Calculated properties

Formula  Space group  Theory  Remark  Formation energy [eV atom⁻¹]  lab value
Zn2SiSe4  I-4  r²SCAN+rVV10  -  -0.7  -
Mg3Nb2  R-3m  r²SCAN+SOC  -  0.2  -
V8O15  P-1  r2SCAN  -  -2.7  formation enthalpy -5490 kJ/mol (powder, 298.15 K, combustion calorimetry)
orthorhombic barium orthosilicate  -  rVV10  -  -3.2  formation enthalpy -2287.8 kJ/mol, or -3.3874 eV/atom (298 K)
MgC20N2F28  P-1  r²SCAN+rVV10  -  -1.2  -
Rb4Hf3S14  C2/c  r²SCAN+rVV10  -  -1.3  -
HfF4  P21/c  r2SCAN  -  -4.1  HfF4 (monoclinic, C2/c): formation enthalpy -461.4 kcal/mol (298 K)
ordered CaIn0.25Ga0.75  Pmm2  r2SCAN  -  -0.5  -
VPt2Al  Fm-3m  OFR2  -  -0.6  -
Ni8CuB2  C2/m  r2SCAN  -  -0.1  -
Mn6GaC  R-3  r2SCAN  -  -0.1  -
K3NaPu2O9  P-3m1  r²SCAN+U  -  -2.3  -
K2CeMnO4  P2/m  r²SCAN+U  -  -2.5  -
AgAlCr4Te8  F-43m  PBEsol  -  -0.2  -
NiCu2Ag2  Cm  r2SCAN  -  0.2  -
TiSn3S6Te2  P3m1  r²SCAN-L  doubtful: it includes the strain energy of another functional's geometry  -0.6  -
ordered SnS0.5Se0.5  R-3m  PBEsol  -  -0.5  -
Pd5CuHg3  P63/mcm  r2SCAN  -  -0.1  -
CTGS (CTGS)  -  revTPSS  -  -2.7  -
NbW3  Immm  MACE-MPA-0 (machine-learned potential)  -  -0.1  -
Cr4P3  C2/m  r2SCAN  -  -0.5  -
SrCu4As2  R-3m  r2SCAN  -  -0.4  -
SrScZn17  R3m  r2SCAN  -  -0.2  -
KBa2Ga2F11  I4/mmm  r2SCAN  -  -3.5  -